Task: estimate the r2SCAN result for AcIrAsO in P4/nmm.
Answer: ε2 at 3 eV excluding the intraband (Drude) term 5.7 and ε2 at 5 eV excluding the intraband (Drude) term 5.8

Task: estimate the r²SCAN+U+rVV10 result for CdMn2Cl6 in P-31m.
Answer: largest spin magnetic moment in an atom-centered sphere 4.51 μB

Task: estimate the HSE06 result for AgAlSe2 in R-3m.
Answer: average volume per atom 23.3 A^3/atom
In the lab, AgAlSe2 (I-42d) shows a volume of 23.83 Å³/atom (diffraction).

Task: estimate the PBEsol+DMFT result for a neutral vacant O site (Va_O) (4-fold site) in RbFeS2O8 in P-3 (36-atom cell) (remark: not the ground state).
Answer: largest screened d-shell local moment in the paramagnetic phase 4.727 μB and largest instantaneous d-electron local moment 4.753 μB